Computed values

| crystal | symmetry | experiment | theory | average volume per atom [Å^3/atom] |
|---|---|---|---|---|
| Ba₃O₄Pd | Pmmm, #47 | - | r2SCAN+rVV10 | 18.2 |
| AsMnNaO₄ | I4̄, #82 | AsMnNaO4 (Pnma): volume 12.76 Å³/atom (diffraction) | HSEsol | 15.5 |
| ordered Ga₀.₂₅Al₀.₇₅Sb₀.₂₅As₀.₇₅ | P3m1, #156 | - | GFN1-xTB (tight binding) | 23.2 |
| ordered Sn₀.₅Ge₀.₅P | I4̄2d, #122 | - | PBEsol | 21.6 |
| F₅O₂Sc₃ | Pnma, #62 | - | r2SCAN | 10.7 |
| HoMo6S8 | R-3 | volume 17.87 Å³/atom (diffraction) | r2SCAN | 18.1 |
| Na2Th(PO4)2 | C2/c | volume 12.34 Å³/atom (diffraction) | r2SCAN | 12.5 |
| NiRh2 | Pmmm | - | r2SCAN | 12.9 |